Cd1 Pb4 S1 Te4 (space group R-3m), at 8 GPa | r²SCAN | a-axis lattice constant: 4.301 Å | c-axis lattice parameter: 52.19 Å | density: 8.841 g/cc | mean nearest-neighbour distance: 2.994 Å | smallest first-neighbour distance of sulfur: 2.898 Å | maximum distance from S to its first-shell neighbors: 2.898 Å
CrB-type HfPt | LAK | a-axis lattice constant: 3.401 Å | unit cell dimension b: 10.406 Å | c-axis lattice parameter: 4.326 Å
ordered Mg0.5Zn0.5SnP2O8 (space group C2/m) | r²SCAN | a-axis lattice constant: 15.11 Å | unit cell dimension b: 5.275 Å | c-axis lattice parameter: 7.914 Å | density: 4.273 g/cc | mean nearest-neighbour distance: 1.602 Å | conventional unit-cell parameter β: 119.4 °
Ba2 In1 Te5 Y1 (space group Cmc21) | r²SCAN | a-axis lattice constant: 4.565 Å | unit cell dimension b: 20.475 Å | c-axis lattice parameter: 14.324 Å; vs measured: a = 4.514, b = 20.087, c = 14.093 Å (153 K, X-ray diffraction, on the paper's own axes)
W3MoSeTe7 (space group P3m1) | r2SCAN+rVV10 | a-axis lattice constant: 3.507 Å | c-axis lattice parameter: 28.16 Å
I3 Pb1 Tl1 (space group Cmcm) | RPBE | a-axis lattice constant: 4.846 Å | unit cell dimension b: 16.371 Å | c-axis lattice parameter: 12.392 Å; vs measured: a = 4.625, b = 14.885, c = 11.857 Å (diffraction, on the paper's own axes)
Li1 O1 Tl1 (space group Pmmn) | HSE06+D3 | a-axis lattice constant: 3.305 Å | unit cell dimension b: 3.525 Å | c-axis lattice parameter: 8.438 Å | density: 7.681 g/cc | mean nearest-neighbour distance: 2.069 Å | closest interatomic contact involving thallium: 2.365 Å
C14 ScMn2 (space group P63/mmc) | optB86b-vdW | a-axis lattice constant: 4.841 Å | c-axis lattice parameter: 8.045 Å; vs measured: a = 5.03, c = 8.19 Å (MgZn2 type (C14))